r2SCAN+rVV10 gives monoclinic MnYTe3 (P2_1/m) a molar heat capacity at constant volume at 50 K of 61.5 J/(mol K), a molar heat capacity at constant volume at 100 K of 100.5 J/(mol K), a molar heat capacity at constant volume at 200 K of 117.5 J/(mol K), a molar heat capacity at constant volume at 298 K of 121.5 J/(mol K), a molar heat capacity at constant volume at 600 K of 124.0 J/(mol K) and a molar heat capacity at constant volume at 1000 K of 124.5 J/(mol K).
DFT (r2SCAN) predicts that monoclinic Ti8C4Bi (C2/m) has an energy above the convex hull of 25 meV per atom, a cohesive energy of the solid of 6.13 eV atom⁻¹, a Fermi-level density of states of 0.52 per eV per atom, a Sommerfeld constant without mass enhancement of 15.9 mJ/(mol K²), a density ρ of 5.89 g/cm3 and a formation enthalpy with spin-orbit coupling of -0.718 eV atom⁻¹.
DFT (r2SCAN) predicts that trigonal Al2YbSi2 (P-3m1) has an energy above the convex hull of 0.0 meV per atom, a cohesive energy of the solid of 4.11 eV atom⁻¹, a Fermi-level density of states of 0.39 per eV per atom, a Sommerfeld constant without mass enhancement of 4.55 mJ/(mol K²), a density ρ of 4.68 g/cm3 and a formation enthalpy with spin-orbit coupling of -0.404 eV atom⁻¹.
PET-MAD, harmonic, at constant volume, on a structure that the potential relaxed and DFT didn't predicts that orthorhombic WSi3 (Pmma) has a constant-volume heat capacity C_V at 298 K (MLIP, harmonic approximation) of 83.2 J/(mol K).
DFT (r2SCAN) predicts that NiPd2 (Pnma) has an energy above the convex hull of 27 meV per atom, a cohesive energy of the solid of 4.28 eV atom⁻¹, a Fermi-level density of states of 0.71 per eV per atom, a Sommerfeld constant without mass enhancement of 5.04 mJ/(mol K²) and a density ρ of 10.91 g/cm3.
PBEsol+DMFT at 600 K with a fixed double counting, paramagnetic predicts that filled skutterudite Fe4NaSb12 (double counting: fixed, bands: pbesol, kelvin: 600) has a DMFT gap in the paramagnetic phase of 0.0 eV, a DFT+DMFT mass enhancement factor of 1.75, an electronic specific heat coefficient γ per formula unit from dynamical mean-field theory of 148.0 mJ/(mol K²), a largest long-time local moment (z component, paramagnetic DMFT) of 0.84 Bohr magnetons and a largest unscreened (instantaneous) local moment along one axis within DMFT of 1.81 Bohr magnetons. In the lab, Fe4NaSb12 (Im-3) shows a band gap of 0 eV (a metal, no gap) and a Sommerfeld coefficient of 145 mJ/(mol K²) (below 14 K, from the heat capacity, on a polycrystal).
PBEsol+DMFT gives rhombohedral Al5NiCo2 (R-3m) (at 1.5 GPa) a Sommerfeld coefficient γ of 51.728 mJ/(mol K²).
DFT (r2SCAN) gives tetragonal GaZn3Ba2Ge4 (P-4m2) an energy above the convex hull of 20 meV per atom, a cohesive energy of the solid of 3.12 eV atom⁻¹, a Fermi-level density of states of 0.18 per eV per atom, a Sommerfeld constant without mass enhancement of 4.2 mJ/(mol K²) and a density ρ of 6.31 g/cm3.
DFT (r2SCAN) gives MgAg4Zn4 (I4/mmm) an energy above the convex hull of 32 meV per atom, a cohesive energy of the solid of 2.18 eV atom⁻¹, a Fermi-level density of states of 0.25 per eV per atom, a Sommerfeld constant without mass enhancement of 5.22 mJ/(mol K²) and a density ρ of 8.30 g/cm3.
PBEsol+DMFT gives tetragonal CoMo4P (I422) a Sommerfeld coefficient γ of 14.778 mJ/(mol K²).
PBEsol+DMFT gives tetragonal NbHf2Ge (P4/mmm) a Sommerfeld coefficient γ of 8.520 mJ/(mol K²).
DFT (r2SCAN) predicts that pucherite (bismuth vanadate) (BiVO4) has a molar heat capacity at constant volume at 50 K of 27.6 J/(mol K), a molar heat capacity at constant volume at 100 K of 58.2 J/(mol K), a molar heat capacity at constant volume at 200 K of 94.8 J/(mol K), a molar heat capacity at constant volume at 298 K of 114.6 J/(mol K), a molar heat capacity at constant volume at 600 K of 138.0 J/(mol K) and a molar heat capacity at constant volume at 1000 K of 145.2 J/(mol K).